Calculations on MoNi2Ir (Pnma) with r2SCAN yield an avg. Bader vol. (Mo) of 12.3 Å^3, an avg. Bader vol. (Ni) of 10.6 Å^3 and an avg. Bader vol. (Ir) of 16.9 Å^3.

Calculations on ScTe2 (C2/m) with r²SCAN+rVV10 yield an imaginary dielectric function ε2 (interband only) at 0.5 eV of 11, an imaginary dielectric function ε2 (interband only) at 0.75 eV of 9.3, an imaginary dielectric function ε2 (interband only) at 1 eV of 6.6, an imaginary dielectric function ε2 (interband only) at 1.25 eV of 8.0, an imaginary dielectric function ε2 (interband only) at 1.5 eV of 9.3 and an imaginary dielectric function ε2 (interband only) at 2 eV of 15.

Calculations on Ta3Mo7 (C2/m) with r2SCAN yield a D(EF) of 0.46 per eV per atom.

With r²SCAN+rVV10, we obtain for C12H9EuN2O8 (Cc) an elastic constant C44 of 13.5 GPa, an elastic constant C55 of 8.1 GPa, an elastic constant C66 of 18.0 GPa, an elastic constant C15 of -4.4 GPa, an elastic constant C25 of -1.0 GPa and an elastic constant C35 of 1.2 GPa.

With r2SCAN, we obtain for MgHfIrZn (F-43m) a dNN(Hf–Ir) of 2.78 Å, a dNN(Mg–Ir) of 2.78 Å and a dNN(Mg–Zn) of 2.78 Å.

Calculations on RhSnSbO6 (P42nm) with r2SCAN yield a highest lattice vibrational frequency of 771 cm^-1, an average phonon frequency of 404 cm^-1, a Debye temperature ΘD based on the mean phonon frequency ⟨ω⟩ of 775 K, a largest phonon DOS gap of 138 cm^-1, a zero-point energy of 75.2 meV atom⁻¹ and a specific heat cv at 298 K of 0.368 J/(g K).

With r2SCAN, we obtain for Y4Au2Zn (R-3m) an avg. Bader vol. (Y) of 18.2 Å^3, an avg. Bader vol. (Au) of 40.2 Å^3 and an avg. Bader vol. (Zn) of 24.5 Å^3.

Calculations on Zn3Si2As6H4 (Fdd2) with r²SCANh yield a magnetization M of 0.00 μB/atom.

Calculations on Ca3EuCl4F4 (P4mm) with r2SCAN yield a spontaneous magnetization of 0.38 T.

With r²SCAN + spin-orbit coupling, we obtain for electrons in the conduction band of NaBaIrH6 (F-43m) a S (900 K, doping 1e+18 cm⁻³) of -681 uV/K, a S (900 K, doping 1e+19 cm⁻³) of -483 uV/K, a S (900 K, doping 1e+20 cm⁻³) of -288 uV/K and a S (900 K, doping 1e+21 cm⁻³) of -116 uV/K.

With r²SCAN+U, we obtain for SrLa2Fe2O7 (I4mm) a calculated direct band gap of 2.72 eV.

With r²SCAN+rVV10 with HSE06 band edges, we obtain for Ga2Te5(100) on CuInSe2(101) a hole barrier from Ga2Te5 into CuInSe2 of -0.812 eV and an electron barrier from CuInSe2 into Ga2Te5 of -0.0581 eV.

Calculations on Pr2Ta2O7Cl2 (C2/m) with r2SCAN yield a me* (DOS) of 6.1 m0, a NC (300 K) of 3.8e+20 cm⁻³, an energy separation to the next conduction band of 0.27 eV, a mh of 2.7 m0, a density-of-states mass md* for holes of 5.1 m0 and a hole effective density of states (Nv) at 300 K of 2.9e+20 cm⁻³.

Calculations on Te in Au with r2SCAN yield a composition dependence of the stacking fault energy ∂γ_SFE/∂c of -7.554 mJ/m² per at.%, a stacking-fault energy γSF of the unalloyed metal of 32.428 mJ/m² and a solute-induced volume change ΔV per solute atom of 9.520 Å^3.

Calculations on Mg4AgIn7 (C2/m) with r2SCAN yield a mean Bader effective charge QB of Mg of 1.42 e, a mean Bader effective charge QB of Ag of -0.64 e and a mean Bader effective charge QB of In of -0.72 e.

With rVV10, we obtain for K2NaLiCu4Se4 (C2/m) (remark: doubtful: it includes the strain energy of another functional's geometry) an enthalpy of formation of -0.66 eV per atom.

With r2SCAN, we obtain for the point defect F_i in monoclinic HfO2 (remark: F_i(+1) can rearrange into a lower defect; the host may rearrange around F_i(0); F_i can rearrange into a lower defect) a trap level Et − Ev (+/0) of -0.06 eV.

With r2SCAN, we obtain for FeIr3Al4 (P4/mmm) a magnetization M of 0.00 μB/atom.

With r²SCAN+rVV10, we obtain for Fe3Si(111)/rhombohedral InSe(0001) (remark: this method failed a lab check: work of separation) a separation work of 1.75 J/m².

With r²SCAN+rVV10, we obtain for Al2BiP (I-42d) a calculated VBM–CBM gap of 1.15 eV.

With r²SCAN+U, we obtain for MnFe2TiO6 (R3) a mean atomic volume of 10.5 Å^3/atom.

With MS2, we obtain for yuanjiangite (AuSn) a mean atomic volume of 22.9 Å^3/atom. As measured, it has a volume of 22.35 Å³/atom (diffraction).

Calculations on Ti8Se3 (C2/m) with r2SCAN yield a magnetization M of 0.00 μB/atom.

With DD-RSH-CAM, we obtain for the point defect V_Mg in Mg2Sn2As3P (C2) (remark: further charges may be stable) a trap level Et − Ev (2+/+) of 0.52 eV, a trap depth Ec − Et (2+/+) of 1.12 eV, a trap level Et − Ev (+/0) of 0.70 eV, a trap depth Ec − Et (+/0) of 0.94 eV, a trap level Et − Ev (0/2-) of 0.80 eV and a trap depth Ec − Et (0/2-) of 0.84 eV.

Calculations on SmCoB5O10 (P21/c) with HSE06 (remark: 4f levels left out) yield a calculated direct band gap of 5.02 eV.

Calculations on ordered VW0.5Mo0.5 (P4/mmm) with r2SCAN yield a Vzz(Mo) of -1.10 ×10²¹ V/m², an EFG asymmetry parameter η at the Mo site of 0.00, a size of the Mo NMR quadrupolar coupling CQ of 0.586 MHz and a highest nuclear quadrupole resonance frequency of molybdenum of 0.176 MHz.

With r²SCAN shifted to the HSE06 gap, we obtain for BiHgF5 (C2/c) a 589 nm refractive index along an indicatrix axis inclined at 28° to a of 1.76, an index of refraction for b-polarized light (589 nm) of 1.79 and a refractive index at 589 nm at 33° to the c axis of 1.85.

Calculations on wurtzite-derived Mg2SbN3 (Cmc21) with r²SCAN with HSE06 band edges yield a p-type pinning energy E_pin(p) − E_VBM of 0.92 eV and an n-type Fermi-level limit below the conduction band edge of -0.70 eV.

Calculations on GeSb2Se7 (P-1) with r²SCAN+rVV10 yield a ρ_calc of 4.83 g cm⁻³, a decomposition energy (negative if stable) of 45 meV atom⁻¹ and an atomization energy per atom of 3.05 eV per atom.

With r²SCAN+rVV10, we obtain for MgAgBi (R3m) an optical dielectric constant (real part, 633 nm) of -0.27 and an imaginary permittivity ε″ at 633 nm of 25.

With HSE06, we obtain for GaAlO3 (R-3) a calculated VBM–CBM gap of 6.08 eV. In the lab, GaAlO3 (alloy, R-3c) shows a band gap of 6.45 eV (film, XPS energy-loss onset).

Calculations on Rb3Sr2TaO6 (C2/m) with HSE06 yield a calculated VBM–CBM gap of 4.85 eV.